Calculated properties

[r2SCAN] ThCo2As2 in No. 139: magnetic moment = 0.0 μB per atom
[r2SCAN] RbAg(IO3)4 in No. 5: magnetic moment = 0.0 μB per atom
[r2SCAN] ZrCo3BeB in No. 191: magnetic moment = 0.1 μB per atom
[PBE] La2ScAg in No. 225: magnetic moment = 0.0 μB per atom
[r2SCAN] GaSiP in P3m1: magnetic moment = 0.0 μB per atom
[PBE] CrTiN2 in No. 123: magnetic moment = 0.0 μB per atom
[PBEsol] CaRe2Si2 in No. 139: magnetic moment = 0.0 μB per atom
[r2SCAN] CeY2Pt3 in No. 63 (remark: the magnetic order is undecided): magnetic moment = 0.0 μB per atom
[r2SCAN] Sr2CrOsO6 in No. 87: magnetic moment = 0.0 μB per atom [observed: Sr2CrOsO6 (R-3): saturation moment per atom 0.022 μB (polycrystal, 4.5 K, vibrating-sample magnetometry up to 35 T)]
[r2SCAN] Cu2MnFeS4 in No. 121: magnetic moment = 0.1 μB per atom
[PBEsol] LiFeO2 in R-3m, (11-20) surface, 8.4 Å film: magnetic moment = 0.6 μB per atom
[r2SCAN] Ag2GeS3 in No. 36: magnetic moment = 0.0 μB per atom